{"compound": "ZnV3O8", "space_group": "P1", "system": "(1-10) face, outermost layer O, subsurface O and V", "method": "r2SCAN", "work function [eV]": 5.77}
{"compound": "A15 wolfram", "system": "(210) face", "expt.": "W (Im-3m): work function = 4.38 eV ((210) face)", "method": "r2SCAN", "work function [eV]": 4.45}
{"compound": "Fe5Co4Ge", "space_group": "C2/m", "system": "(201) face", "method": "r2SCAN", "work function [eV]": 4.28}
{"compound": "AgCuHgSnSe4", "space_group": "I-4", "system": "(110) face, outermost layer CuSnSe2, subsurface Se", "method": "r²SCAN+rVV10", "work function [eV]": 4.73}
{"compound": "SrAuSi3", "space_group": "I4mm", "system": "(101) face, outermost layer half a plane of Si, subsurface Sr", "method": "r2SCAN", "work function [eV]": 2.68}
{"compound": "CeTiGe", "space_group": "P4/nmm", "system": "(001) face, 15.5 Å thick", "method": "LDA", "work function [eV]": 2.61}
{"compound": "YCo2Si2", "space_group": "I4/mmm", "system": "(100) face, 3.8 Å thick", "method": "r2SCAN", "work function [eV]": 4.22}
{"compound": "LaSbTe", "space_group": "P4/nmm", "system": "(100) surface, ending in half a plane of LaSbTe over LaSbTe", "method": "r²SCAN+rVV10", "work function [eV]": 4.06}
{"compound": "RuBe3", "space_group": "Pmma", "system": "(011) surface", "method": "r2SCAN", "work function [eV]": 4.44}
{"compound": "MnBe2B2", "space_group": "C2/m", "system": "(11-2) face", "method": "r2SCAN", "work function [eV]": 4.72}
{"compound": "FeCo3", "space_group": "R-3m", "system": "(11-20) face, 4.9 Å thick", "method": "HISS", "work function [eV]": 4.16}
{"compound": "YbZn2As2", "space_group": "P-3m1", "system": "(10-10) face, outermost layer half a plane of ZnAs, subsurface ZnAs", "method": "r2SCAN", "work function [eV]": 5.09}
{"compound": "TiAl3-type Pd3In", "space_group": "I4/mmm", "system": "(101) surface, ending in Pd over In", "method": "r2SCAN", "work function [eV]": 4.36}
{"compound": "GdNiZn", "space_group": "P-62m", "system": "(11-21) face, outermost layer 2 Ni, subsurface 2 Gd", "method": "r2SCAN", "work function [eV]": 3.20}
{"compound": "Sr2MnO3Cl", "space_group": "P4/nmm", "system": "(100) face, 9.6 Å thick", "method": "PBEsol", "work function [eV]": 3.07}
{"compound": "TiW", "space_group": "Fd-3m", "system": "(310) face", "method": "r2SCAN", "work function [eV]": 3.70}
{"compound": "Ba2LaGeSe5", "space_group": "Cmc2_1", "system": "(001) face, outermost layer half a plane of Ba, subsurface Se", "method": "r²SCAN+rVV10", "work function [eV]": 4.80}
{"compound": "RuIrO4", "space_group": "Cmmm", "system": "(110) face, outermost layer O, subsurface Ir", "method": "r2SCAN", "work function [eV]": 6.10}
{"compound": "antiperovskite Mn3PtN", "system": "(100) face, outermost layer MnPt, subsurface Mn2N", "method": "r2SCAN", "work function [eV]": 4.66}
{"compound": "CoVS3", "space_group": "P2_1/m", "system": "(100) face, 5.8 Å thick", "method": "GAM", "work function [eV]": 5.62}
{"compound": "Y4RhNi", "space_group": "C2/c", "system": "(001) face, 7.6 Å thick", "method": "r2SCAN", "work function [eV]": 3.25}
{"compound": "ScTa4C4", "space_group": "I4/m", "system": "(110) face, outermost layer Sc, subsurface TaC", "method": "r2SCAN", "work function [eV]": 2.72}
{"compound": "ZrTiGe", "space_group": "P-62m", "system": "(10-10) surface, 6.1 Å film", "method": "r2SCAN", "work function [eV]": 3.70}
{"compound": "Ge2S3Te", "system": "sheet", "method": "SCAN+rVV10", "work function [eV]": 5.41}